In the gas phase, No has an ionization potential of 639 kJ/mol as a free atom. The element Lr has an ionization potential of 479 kJ/mol.